r2SCAN predicts that Ti6CN5 (#12) has a worst-axis ρ0λ of 14.2 ×10⁻¹⁶ Ω m².

rev-vdW-DF2 gives perovskite barium tin oxide a shear modulus (isotropic average) of 95.2 GPa, a Young's modulus (isotropic average) of 234 GPa, an isotropic Poisson's ratio of 0.229, an elastic stiffness c11 of 272 GPa, an elastic stiffness c12 of 80.1 GPa and an elastic stiffness c13 of 80.1 GPa. Experiment gives it a shear modulus of 99.9 GPa (ceramic, 298 K, 95% dense), a Young's modulus of 244 GPa (ceramic, 298 K, 95% dense) and a Poisson's ratio of 0.22 (cubic, ceramic).

r²SCAN+U predicts that rubidium lithium iron fluoride (Rb2LiFeF6) (#225) has an avg. Bader vol. (Rb) of 21.6 Å³, an avg. Bader vol. (Li) of 3.4 Å³, an avg. Bader vol. (Fe) of 7.2 Å³ and an avg. Bader vol. (F) of 14.0 Å³.

r²SCAN shifted to the HSE06 gap predicts that calcium gold fluoride (CaAu2F8) (#58) has an index of refraction for a-polarized light (589 nm) of 1.47, a refractive index along the b axis at 589 nm of 1.73 and a n (E ∥ c, λ = 589 nm) of 1.70.

r²SCAN+rVV10 predicts that orthorhombic Cu2GeTe3 (101) on a rhombohedral Bi2Te2S (0001) substrate (remark: this method failed a lab check: work of separation) has an interface separation energy of 0.31 J m-2.

HSE06 predicts that a defect pair of an interstitial H atom and As-site C (H_i–C_As) in zinc-blende gallium(III) arsenide has a net spin magnetic moment ms at defect charge 0 of 0 μB.

r2SCAN gives HfSn(BO3)2 (#2) a mean atomic volume of 12 A^3/atom.

LDA predicts that strontium plumbate (#140) has a calculated band-gap energy of 0.2 eV. As measured, SrPbO3 (Pnma) has a band gap of 1.76 eV (optical).

r²SCAN+rVV10 and r²SCAN gives Mg2Ga2Se2S3 (#164) a Froehlich coupling parameter of the electron polaron of 0.648, an electron polaron binding energy of 25 meV, a conduction-band polaron mass of 0.21 mₑ, a Fröhlich coupling constant α for holes of 2.36 and a polaron binding energy for holes of 96 meV.

r2SCAN predicts that the F 1s core level of K4PbF6 (R-3c) (reference: LiF, in space group 225) has a core-level binding energy shift of 0.73 eV, an initial-state CLS of 1.78 eV and a screening contribution to ΔEB of -1.05 eV.

HSE06 predicts that zirconium palladium arsenide (Zr3Pd4As4) (#121) has a calculated Eg^dir of 1.141 eV and a harmonic mean of the directional hole effective masses of 0.276 mₑ.

r2SCAN predicts that V6CN3 (#146) (remark: metallic, and in good metals electrons carry most of the heat) has a B/G of 2.04, a vl of 8.94 km s⁻¹, a transverse speed of sound of 4.87 km s⁻¹, an average elastic wave velocity vm of 5.43 km s⁻¹, a Debye characteristic temperature of 755 K and a theoretical minimum κL of 2.3 W m⁻¹ K⁻¹.

r2SCAN predicts that Zr3Pd2PtIn3 (P-62m) has an unscreened Drude ħω_p of 2.53 eV, a minimum Drude plasma frequency over polarization directions of 0.67 eV, a lowest plasmon energy ħω_pl of 12.41 eV, a percentage of solar radiation absorbed by an opaque slab of 45 %, a luminous transmittance T_lum for a 10 nm thin film of 19 % and a width of the photon-energy range with hyperbolic dispersion of 0.29 eV.

r²SCAN+U gives Li4CoPoO6 (#5) a Néel temperature of 4.0 K, a TMF of 5.4 K, a Weiss temperature θW of -3.6 K, a width of the magnon spectrum of 1.1 meV, a maximum magnon propagation speed of 0.50 km s⁻¹ and a velocity of the slowest spin waves of 0.23 km s⁻¹.

r²SCAN+rVV10 predicts that ruthenium gold antimonide (RuAuSb6) (#12) has a Sb 5p PDOS per atom integrated over occupied states of 3.2 and an occupied Sb 5p band center relative to the Fermi level of -3.63 eV.

HSE06 gives K3Pb2USe6 (C2/m) a calculated Eg (direct) of 1.91 eV.